Computed values

With DFT-HSE06, we obtain for ErBiO3 (No. 73) (remark: 4f levels left out) a calculated smallest valence-to-conduction band separation at the same k-point of 3.13 eV and a calculated Eg (with SOC) of 2.86 eV. With DFT-r2SCAN, we obtain for BiZrO4(001) (No. 2) (O-terminated, with BiO beneath) an offset of the empty surface band minimum below the bulk CBM of 0.40 eV and an isotropic surface stress f (tensile positive) of -0.1 N/m. With r2SCAN with HSE06 band edges, we obtain for interstitial strontium in Sr2Bi2O5 (No. 11) (at the chemical potential limit most favorable to the defect) (remark: further charges may be stable) a formation energy with the Fermi level at midgap of 2.05 eV. With DFT-PBEsol, we obtain for chalcopyrite silver gallium sulfide an average volume per atom of 21.2 Å³ per atom. As measured, it has a volume of 21.15 Å³/atom (diffraction). Calculations on Pt2ZnIn (No. 123) with DFT-r2SCAN yield a mean Pt Bader volume of 19.3 Å3, a mean Zn Bader volume of 10.2 Å3 and a mean In Bader volume of 14.4 Å3. Calculations on Fe on Sc's site in CaSc2O4 (Cmcm) with r2SCAN with HSE06 band edges yield a (+2/+1) charge transition level below the CBM of 3.63 eV, a (+1/0) charge transition level above the VBM of 1.33 eV, a donor ionization energy (+1/0) of 3.16 eV, an acceptor ionization energy (0/-1) of 2.99 eV and a (0/-1) charge transition level below the CBM of 1.49 eV. With DFT-r2SCAN, we obtain for WRe4OsC3 (No. 187) an average volume per atom of 11.6 Å³ per atom. With DFT-r2SCAN, we obtain for SnGeSi4 (No. 119) (-0.75% biaxial strain parallel to (001)) an a-axis length of 3.965 Å, a lattice constant c of 17.15 Å, a calculated density of 3.741 g/cm³, an avg. NN distance rNN of 2.409 Å, a smallest first-neighbour distance of tin of 2.548 Å and a maximum first-shell Sn–neighbour separation r_max of 2.548 Å.